TiRhP (F-43m); DFT-HSE06; calculated energy gap 1.64 eV
Bi₂InGaO₆ (Cm, #8); DFT-HSE06; calculated energy gap 3.16 eV
In₄Sb₃P (P-43m, #215); SCAN; calculated energy gap 0.00 eV
sphalerite ZnTe; HSE06@PBE; calculated energy gap 2.23 eV; vs experiment: band gap = 2.26 eV (298 K)
Bi₂TeS₂ (R3m, #160); DFT-HSE06; calculated energy gap 1.33 eV
fluorite-type SrCl₂, +1% biaxial strain parallel to (001); GW (G0W0 from LDA); calculated energy gap 7.62 eV; vs experiment: unstrained SrCl2 (Fm-3m): band gap = 7.5 eV (Cl K and L2)
Ge₂STe (R-3m, #166); DFT-PBEsol (remark: doubtful: the gap is so narrow that the bands may be crossed or inverted); calculated energy gap 0.02 eV
CsAg₅TeS₂ (P4/mmm, #123); DFT-HSE06; calculated energy gap 0.00 eV